Crystal; Symmetry; System; Functional; Remark; Result; experiment
La4GaGe2; #122; -; r2SCAN; metallic, and in good metals electrons carry most of the heat; "B/G 2.54; longitudinal sound velocity vL 3.50 km/s; shear wave velocity 1.78 km/s; Debye velocity 1.99 km/s; Debye temperature TD 192 K; minimal lattice thermal conductivity (k_min) 0.41 W/m·K"; -
NbPd2Zn3; #123; -; r2SCAN; -; "nearest-neighbour bond length d(Pd–Zn) 2.62 angstrom; nearest-neighbour bond length d(Nb–Zn) 2.81 angstrom"; -
Hf4ZrMo; #12; -; r2SCAN; -; "volume-normalised absorption cross-section of a small spherical particle in water over 400–700 nm 14 μm²/μm³; volume-normalised absorption cross-section of a small spherical particle in water over 700–1350 nm 5.9 μm²/μm³"; -
skutterudite CoAs3; -; -; PBE; -; formation energy from the elements -0.30 eV per atom; -
Li4RhOsO6; #5; -; r2SCAN; -; formation energy from the elements -1.69 eV per atom; -
LaIrO3; #62; at 300 K; r2SCAN; -; "κ_lat 6.6 W/m·K; lattice contribution to thermal conductivity in the isotopically pure limit 6.7 W/m·K; lattice thermal conductivity κL for 100 nm grains 4.7 W/m·K; lattice heat diffusivity 2.5 mm²/s; ρc_v 2.64 MJ/(m³ K); heat-capacity-weighted anharmonic linewidth-to-frequency ratio in percent 2.3"; -
Ir(001)/C(110) (diamond type) interface; -; -; r2SCAN+rVV10; -; interfacial spacing d 1.84 angstrom; -
R-3m PtCoO2(0001) on C2/m In2Ge2O7(110), fit 2; -; -; r2SCAN+rVV10; -; "minimum atom–atom distance between film and substrate 2.01 angstrom; interface dipole potential step ΔV -0.404 eV"; -
β1-Cu3Al; #225; Hf-for-Al substitution, 1 in 8; MS-PBEl; -; density of states within about 0.4 eV of the Fermi energy 0.317 states/eV per atom; -
Ba3InBi3; #176; -; r2SCAN+rVV10; -; "average Bader volume of Ba 34.1 Å³; average Bader volume of In 36.6 Å³; average Bader volume of Bi 59.7 Å³"; -
BiSb7Te12; #12; -; r2SCAN and r2SCAN+rVV10; -; static dielectric constant κ 138.0; -
amorphous B56H24Si20 (1.552 g/cc); -; -; r2SCAN+rVV10; a learned potential made the glass; "E 59.5 GPa; average atomic coordination 5.42; avg. bond length 1.904 angstrom; per-atom formation energy 0.172 eV per atom; pressure (p) -1.8 GPa"; -
K2NaHgF6; #14; -; HSE06; -; calculated band-gap energy 1.39 eV; -
2H-BaNiO3; #194; Be-for-Ni substitution, 1 in 6; CAM-B3LYP; doubtful; calculated maximum bandgap in the neighbourhood of the Fermi energy 5.028 eV; -
CuMnTe3; #2; -; r2SCAN; -; "copper electric field gradient (Vzz) -2.22 ×10²¹ V/m²; ηQ(Cu) 0.37; absolute value of the nuclear quadrupole coupling constant of copper 11.8 MHz; highest Cu NQR frequency 6.03 MHz; manganese electric field gradient (Vzz) -1.17 ×10²¹ V/m²; ηQ(Mn) 0.61"; -
GeCl4; #15; at 3 GPa; HSE06+D3(BJ); -; V/N 23.4 Å3/atom; GeCl4 (P21/c) at ambient pressure: volume = 29.76 Å³/atom (193 K, diffraction)
Zr6N(10-10); #162; terminated by 2 Zr over Zr2N; r2SCAN; -; direction-averaged surface stress (tensile positive) 2.3 N/m; -
BaAgSF; P4/nmm; holes; HSE06 with spin–orbit coupling; -; "Seebeck coefficient (1e+18 cm⁻³ doping, 600 K) 690 uV/K; Seebeck coefficient (1e+19 cm⁻³ doping, 600 K) 491 uV/K; Seebeck coefficient (1e+20 cm⁻³ doping, 600 K) 293 uV/K; Seebeck coefficient (1e+21 cm⁻³ doping, 600 K) 100 uV/K"; -
CaAg2Ge2; I4/mmm; -; r2SCAN; -; "net transport spin polarization along the majority-spin direction 0.00 %; smallest unscreened plasma frequency for any polarisation direction 4.97 eV; maximum plasma frequency over all directions 6.28 eV; ρ × λ 15.7 10⁻¹⁶ Ω m²; minimum ρλ over the transport axes 12.0 10⁻¹⁶ Ω m²; resistivity × electron MFP, worst axis 18.6 10⁻¹⁶ Ω m²"; -
Fr2PtCl6; Fm-3m; -; r2SCAN+rVV10; -; "ΔE_hull 0.0 meV per atom; mass density 5.17 g/cc; formation enthalpy with spin-orbit coupling -1.562 eV per atom"; -
Ba3(BO3)2; #58; -; r2SCAN; -; electron effective mass m* 0.66 m0; -
stannite-type Ag2ZnSnS4; -; -; CAM-B3LYP; -; V/N 23.6 Å3/atom; -
Th(TeO3)2; #14; temperature: 300; Boltzmann equation in the hybrid HSE06; -; "HSE06-BTE ⟨κl⟩ at 300 K 1.58 W/m·K; smallest principal value of the HSE06 BTE lattice thermal conductivity tensor at 300 K 1.26 W/m·K; κL,max/κL,min at 300 K (HSE06, BTE) 1.45; HSE06-BTE average phonon linewidth normalized by frequency at 300 K 2.80 %; fractional contribution of the wave-like channel to κph at T = 300 K (BTE, HSE06 force constants) 18.77 %"; -
PbHf0.5Sn0.5O3/PbHfO3, strained to La0.5Bi0.5InO3 (001); -; -; a dielectric-dependent hybrid with spin–orbit coupling; this method failed a lab check: barrier for electrons; conduction band discontinuity ΔEc (positive if higher in PbHfO3) 0.202 eV; -